Computed values

Ca3Co3(AsO4)4 in No. 14 by r2SCAN+U shifted to the HSE06 gap => refractive index at 589 nm (nearly perpendicular to the bc plane) 1.77, refractive index at 589 nm (along b) 1.79, refractive index at 589 nm (at 6° from c) 1.80
Pt7Pd in No. 225 by GGA-PBEsol => shear modulus (Hill average) 70.83 GPa, Young's modulus (Hill average) 195.9 GPa, elastic constant C11 347.1 GPa, elastic constant C12 245.3 GPa, elastic constant C44 88.37 GPa, Poisson's ratio (Hill average) 0.383
PaOTeI in No. 160 by r2SCAN+rVV10 => electron mass (in the ab plane) 5.3 m_e, electron mass (along c) 1.5 m_e
NbIrGa in No. 189 by r²SCAN => electrons per atom (filled shells, Nb 4d) 4.2, band centre from the Fermi level (filled shells, Nb 4d) -2.99 eV, electrons per atom (filled shells, Ir 5d) 7.9, band centre from the Fermi level (filled shells, Ir 5d) -3.69 eV, electrons per atom (filled shells, Ga 4s) 1.1, band centre from the Fermi level (filled shells, Ga 4s) -7.81 eV
NaTl3Cu4Te2O12 in No. 12 by r2SCAN+U => net magnetic moment 0.0 μB/atom
terbium orthovanadate in No. 141 by DFT-LDA => elastic constant C33 350 GPa, elastic constant C44 46.8 GPa, elastic constant C66 15.6 GPa; vs experiment: C66 = 13.1 GPa
BaLa2Si6 in No. 191 by r²SCAN => shear modulus 25.4 GPa, Young's modulus 67.9 GPa, Poisson ratio 0.34, density 4.72 g/cm³, hydrostatic bulk modulus 70.3 GPa, universal anisotropy index 5.3
Zr3Ti4As4 in Immm by r²SCAN => mean interband ε2 from 800 to 2500 nm 33